DFT results

| crystal | space group | theory | bulk modulus [GPa] | experimental value |
|---|---|---|---|---|
| Al<sub>2</sub>Co<sub>3</sub>Si<sub>3</sub>O<sub>12</sub> | #230 | PBE+U | 162 | - |
| Ag3Zr2F14 | P-1 | DFT-r2SCAN | 37 | - |
| InMgLa | #189 | DFT-r2SCAN | 49 | - |
| InPS2Se2 | C2 | DFT-PBEsol | 20 | - |
| V2CGe | R3m | DFT-PBEsol | 203 | V2CGe (MAX phase, P63/mmc): bulk modulus = 165 GPa |
| Al<sub>2</sub>TiSi | #139 | DFT-r2SCAN | 125 | - |
| RuHf<sub>2</sub>Zr | #99 | DFT-HSE06 | 134 | - |
| LuYSbTe | #12 | DFT-HSE06 | 65 | - |
| Ba<sub>3</sub>SiSe<sub>5</sub> | #186 | DFT-r2SCAN | 31 | - |
| Ga<sub>2</sub>Pt<sub>2</sub>ScCa | #164 | DFT-r2SCAN | 88 | - |
| DyAsSe | #62 | DFT-r2SCAN | 82 | - |
| NbBiO<sub>4</sub> | #44 | DFT-r2SCAN | 31 | - |
| MoVTi<sub>3</sub> | #11 | DFT-r2SCAN | 128 | - |
| SnZn<sub>3</sub>Pt<sub>4</sub>Sr<sub>2</sub> | #115 | DFT-r2SCAN | 100 | - |
| Mo<sub>2</sub>Si<sub>2</sub>C | #194 | DFT-PBEsol | 197 | - |
| AlMn<sub>2</sub>Na<sub>5</sub>F<sub>12</sub> | #2 | r2SCAN+U | 50 | - |
| PdAg<sub>2</sub>O<sub>2</sub> | #12 | DFT-r2SCAN | 102 | - |
| CoTi<sub>3</sub>C | #63 | DFT-r2SCAN | 171 | - |
| Pd<sub>2</sub>SrAs<sub>2</sub> | #69 | DFT-PBEsol | 92 | - |
| Co3NiPt5 | Cmcm | DFT-r2SCAN | 228 | - |
| Ti<sub>4</sub>PdSe<sub>8</sub> | #166 | DFT-r2SCAN | 49 | - |
| Pu<sub>2</sub>C<sub>3</sub> | #220 | DFT-r2SCAN | 115 | - |
| PtSr<sub>2</sub>Ba<sub>3</sub> | #71 | DFT-r2SCAN | 13 | - |
| Ti<sub>3</sub>O<sub>3</sub>N<sub>2</sub> | #8 | DFT-r2SCAN | 204 | - |
| ZnInAsTe | R3m | DFT-r2SCAN | 53 | - |
| rock salt SnSe | #225 | r2SCAN+rVV10 | 56 | SnSe (alpha-SnSe, GeS type, orthorhombic Pnma): bulk modulus = 31.1 GPa (synchrotron powder XRD in DAC) |
| Hg<sub>4</sub>SSe<sub>2</sub>Te | #115 | DFT-PBEsol | 51 | - |
| Au8In | C2/m | DFT-PBEsol | 159 | - |
| IrSiTe | #14 | r2SCAN+rVV10 | 149 | - |
| monoclinic GeAs | #12 | r2SCAN+rVV10 | 34 | - |
| La2PtCuGe4 | Amm2 | DFT-r2SCAN | 97 | - |
| LaSc4Zn5 | P4/mmm | DFT-r2SCAN | 73 | - |